[DFT (PBEsol)] ordered Zr0.5Ti0.5N in P4/nmm, 2 + 2 superlattice: ρ(300 K) = 25.6 μΩ cm
[MACE-MPA-0+D3(BJ) (machine-learned potential)] ordered W0.5Mo0.5Se1.5Te0.5 in P3m1, Nb-for-W substitution (Nb_{W}), 1 in 4: substitution energy E_sub = -0.86 eV
[PET-OMAD-S (machine-learned potential)] ZrVN in P4/nmm: volume per atom = 12.5 Å³ per atom
[hybrid DFT (HSE06)] Sm3SbO7 in Amm2 (remark: 4f levels left out): calculated electronic band gap = 4.79 eV
[r2SCAN+rVV10] Cs3SbBr6 in R-3: mass per unit volume = 3.86 g/cm3, energy relative to competing phases = 56 meV per atom, cohesive energy = 2.89 eV per atom
[PET-MAD-S 1.6 (machine-learned potential)] In6AsSb5 in Cm: softest optical mode frequency at q = 0 (negative if unstable) = 36.80 1/cm
[PET-MAD-S 1.6 (machine-learned potential)] fluorite-type cobalt disilicide in Fm-3m, +2% uniaxial strain along [110], other dimensions held: energy difference ΔE with respect to the unstrained lattice = 4.005 meV per atom, uniaxial stress (+ tensile, − compressive) = 5.147 GPa
[DFT (r2SCAN)] O3-potassium chromium disulfide: mass per unit volume = 3.16 g/cm3, energy relative to competing phases = -60 meV per atom, cohesive energy = 3.82 eV per atom
[AM05] aluminium nitride: volume per atom = 10.5 Å³ per atom; vs measured: volume = 10.43 Å³/atom (diffraction)
[DFT (r2SCAN)] MgPoF6 in R-3: electron large-polaron effective mass = 4.308 m0, electron Fröhlich coupling constant α = 4.88, large electron polaron binding energy = 294.7 meV, hole Fröhlich coupling constant α = 13.95, average energy of the polar LO modes = 56 meV, electronic dielectric constant used for the polaron calculation = 2.34
[DFT (PBE)] L12 Mn3Ge in Pm-3m: enthalpy of formation = -0.04 eV per atom
[DFT (PBEsol)] LiRuAl2 in Fm-3m: volume per atom = 13.4 Å³ per atom